First-principles data

Zn4MnTe5 (I-4); r²SCAN+rVV10; vibrational Helmholtz energy A_vib at 50 K 23 meV/atom; vibrational Helmholtz energy A_vib at 100 K 16 meV/atom; vibrational Helmholtz energy A_vib at 200 K -9 meV/atom; vibrational Helmholtz energy A_vib at 298 K -47 meV/atom; vibrational Helmholtz energy A_vib at 600 K -205 meV/atom; vibrational Helmholtz energy A_vib at 1000 K -474 meV/atom
LaY2Pd (No. 62); r2SCAN; C44 14.0 GPa; C55 22.6 GPa; C66 23.5 GPa
SrNb6Sn6 (No. 191), neutral Sn vacancy defect (Vac_Sn) (site 3 of 3), 26-atom supercell; OFR2; DOS within ~0.4 eV of E_F 0.545 states/eV per atom
Sc6Zr2N (No. 164), (0001) face; r2SCAN; work function φ 3.8 eV
Sb3O4Cl (P2/c), electrons; HSE06+SOC; peak τ-scaled power factor σS²/τ at 300 K 8.4 ×10¹⁰ W/(m K² s); peak τ-scaled power factor σS²/τ at 600 K 24 ×10¹⁰ W/(m K² s); peak τ-scaled power factor σS²/τ at 900 K 35 ×10¹⁰ W/(m K² s)
Tl3Mn2HfSe6 (No. 12); r²SCAN+rVV10; density of states at the Fermi energy 0.32 per eV per atom
zirconium titanate (ZrTiO4) (No. 13), oxygen 1s core state; HSE06; binding energy with respect to the top of the valence band 526.28 eV
Zn3WN4 (Pmn21), interstitial H; r²SCAN with HSE06 band edges; (+/-) level relative to the valence band maximum 2.60 eV; (+/-) level's depth below the conduction band minimum 1.25 eV
ErCoC (No. 131); r2SCAN; net magnetic moment excluding 4f moments 0.00 μB per formula unit
CoIn (No. 191); r2SCAN; unscreened Drude plasma energy 4.57 eV; lowest principal unscreened plasma frequency 3.68 eV; energy of the lowest plasmon mode 12.17 eV; Q_LSP (−ε′/ε″) at 633 nm 0.09; solar absorptance at zero transmittance 41 %; daylight transmittance of a 10 nm film 25 %
vanadium aluminum carbide MAX phase, -1.5% biaxial (11-20) strain at constant perpendicular cell length; HSE06; calculated E_gap 0.0 eV [lab value: unstrained V2AlC (MAX phase, P63/mmc): band gap = 0 eV (a metal, no gap)]
CuScS2 (P3m1), Nd on Cu's site, in the growth that favours it most; r²SCAN with HSE06 band edges (remark: further charges may be stable); charge-state +2 formation energy (E_F at the VB maximum) 1.05 eV; charge-state +1 formation energy (E_F at the VB maximum) 2.80 eV
CrTiV2O6 (No. 146); r2SCAN; Neel temperature 409 K; magnetic ordering temperature in the mean-field approximation 644 K; Curie–Weiss temperature -345 K; width of the magnon spectrum 146 meV; largest spin-wave velocity 27 km/s
CaIrSiN (P4/nmm); r2SCAN; zz component of the N electric-field-gradient tensor in its principal axis system -1.10 ×10²¹ V/m²; quadrupole asymmetry parameter for nitrogen 0.00; N NQCC (absolute value) 0.545 MHz; highest N NQR frequency 0.409 MHz
KYTiO4 (No. 57); r2SCAN; non-SOC r2SCAN band gap 2.85 eV
Ca5In3 (No. 189); r2SCAN; partial DOS of Ca 3d states at E_F per eV and Ca atom 0.17; partial DOS of In 5s states at E_F per eV and In atom 0.029; partial DOS of In 5p states at E_F per eV and In atom 0.29
NaMnBi (No. 129); r²SCAN+rVV10 and HSE06; static k value 14
Ti3C2N (P-3m1), +2.4% uniaxial strain along [1-100], other dimensions held; PBEsol (remark: without LO-TO splitting); highest Γ-point phonon frequency 679 1/cm
CsBaUO4 (I4mm); r²SCAN+U; calculated E_gap 2.3 eV
ZnAl2GeN4 (No. 121); r2SCAN; volume per atom 11 Å3/atom
Hf6FeGa2 (No. 189); r2SCAN; bulk modulus B_0 119 GPa
Sr2PtScO6 (No. 225); r2SCAN; on-site magnetic moment m_Pt 0.32 Bohr magnetons; on-site magnetic moment m_O 0.09 Bohr magnetons
Ta2S5 (No. 65); r2SCAN; volume per atom 25 Å3/atom
Mg2ZnO3 (No. 131); HSE06; formation enthalpy -2.3 eV atom⁻¹
AgBiSe3 (No. 63); r²SCAN+rVV10; resistivity × MFP, worst axis 397 ×10⁻¹⁶ Ω m²
Pb2CdO3 (I4/mmm); vdW-DF-C09; elastic modulus C44 -8.01 GPa
titanium dioxide (100) (P4_2/mnm)/cubic gadolinium oxide (110) heterostructure; r²SCAN+rVV10 with HSE06 band edges (remark: 4f levels left out); VBM of TiO2 relative to Gd2O3 0.114 eV; CBM of TiO2 relative to Gd2O3 -1.90 eV
ZrSeTe (P-3m1); LAK; calculated E_gap 0.0 eV
Na3Sc2InO6 (No. 12); r2SCAN; In NQCC (absolute value) 96.9 MHz; highest In NQR frequency 16.2 MHz
Al3Te3I (Pnma); r²SCAN+rVV10 shifted to the HSE06 gap; n(0) 2.56; high-frequency dielectric constant 6.56; n(589 nm) 2.78; static electronic birefringence 0.075; birefringence value (Δn) at λ = 589 nm 0.095; energy at which direct absorption first reaches 1 per micrometre 2.66 eV
Cs2CrClBr5 (I4mm), spins alternating (001) planes; AM05; DOS within ~0.4 eV of E_F 0.928 states/eV per atom; largest atomic spin magnetic moment 2.266 Bohr magnetons
wurtzite magnesium sulfide (No. 186); r2SCAN; volume per atom 23 Å3/atom [lab value: MgS (Fm-3m): volume = 17.61 Å³/atom (diffraction)]